With PBEsol, we obtain for rock-salt YSb in Fm-3m, #225 an elastic shear modulus of 38 GPa and a tensile modulus of 95 GPa.

With r2SCAN, we obtain for SrAu4As2 in R-3m, #166 a density ρ of 11.52 g/cm3, an average nearest-neighbor distance of 2.709 Å, an a of 4.552 Å, a lattice parameter c of 24.72 Å and an average Au-site bond length (first coordination sphere) of 2.908 Å.

Calculations on Zn2HgS3(010) in Fdd2, #43 (HgZnS2-terminated, with S beneath) with r2SCAN yield a surface formation energy of 0.39 J/m2.

With r2SCAN, we obtain for Ni2ZrLaGe2(0001) in P-3m1, #164 (terminated by half a layer of La, with Ge beneath) an outward relaxation of surface La atoms relative to the slab center of -0.29 Å.

With r2SCAN, we obtain for Co4SmB in P6/mmm, #191 (remark: 4f levels left out) a computed energy gap of 0.00 eV.

Calculations on Zn4Au4Mg3 in Immm, #71 with r2SCAN yield a C_abs/V of a small sphere in water (400–700 nm) of 11 μm²/μm³ and a C_abs/V of a small sphere in water (700–1350 nm) of 2.1 μm²/μm³.

With r2SCAN, we obtain for ScGe3 in Cmcm, #63 a pressure coefficient of the highest-frequency mode of 4.6 cm-1/GPa, a mode Grüneisen parameter γ(ω_max) of 1.50, a lowest mode gamma of vibrations at 50 cm-1 or higher of 0.8 and a B of 86 GPa.

With r2SCAN, we obtain for monoclinic NbInO4 (pressurized to 2 GPa) an average volume per atom of 12.0 A^3/atom. When NbInO4 (P2/c) at ambient pressure is measured, the volume is 11.96 Å³/atom (diffraction).

Calculations on Ag_La⁰ (next to 3 Ag and 4 Ni) in AgNiLa2 in P2_1/m, #11 (32-atom simulation cell, with respect to the elemental phases) with r²SCAN+SOC (remark: doubtful: it includes the strain energy of another functional's geometry) yield a ΔE_f of 1.00 eV.

With r2SCAN, we obtain for GaPd3Sc in Cmcm, #63 a Ga quadrupolar coupling constant C_Q (absolute value) of 8.46 MHz and a highest-frequency Ga NQR line of 4.30 MHz.

Calculations on Fddd Sc2Se3(001) on F-43m ZnS(110) with r²SCAN+rVV10 with HSE06 band edges yield a VBO (film − the substrate) of 0.97 eV and a CBO (film − the substrate) of -1.19 eV.

Calculations on Pmmn Ag3Sn(001) on Fd-3m Si(100) with r²SCAN+rVV10 yield a shortest film–substrate distance of 2.58 Å and an interface dipole of -0.457 eV.